Simulation summary

crystal, space group, case, functional, theoretical smallest direct gap [eV], experiment
ScIn2AlN4, "R-3m, #166", -, HSE06, 2.918, -
MgPb3Sn2Te6, "P3m1, #156", -, PBE0, 1.345, -
SnSe (tin(II) selenide), "I4/mmm, #139", "(110) facet, 9.1 Å slab", r2SCAN, 0.797, "bulk SnSe (orthorhombic layered Pmcn, Pnma): smallest direct gap = 1.05 eV (300 K, polarised white-light reflection/transmission)"
Pb2STe, C2/m, -, HSEsol, 0.982, -
LaBiSc2O6, "R3, #146", at the lattice parameters of LaBiAl2O6, HSE06, 3.716, -
AuAlS2, "R-3m, #166", -, HSE06+D3(BJ), 3.019, -
GaAlN2, Pca21, -, PBE0, 5.097, -
orthorhombic perovskite potassium niobium oxide, -, +1.12% shear deformation between [001] and [100], vdW-DF3-opt2, 2.880, -
wurtzite cadmium(II) telluride, "P6_3mc, #186", [0001] axis strained uniaxially by -0.5%, SCAN, 1.029, "CdTe (wurtzite, P63mc): band gap = 1.53 eV (nanostructure, micro-photoluminescence)"
BaSrCu2S2F2, "P4mm, #99", -, DD-r2SCANH, 3.220, -
Cd6S2Se3Te, "Cm, #8", -, HSE06, 1.244, -
InSc3N4, "R3m, #160", -, evGW0@r2SCAN, 2.613, -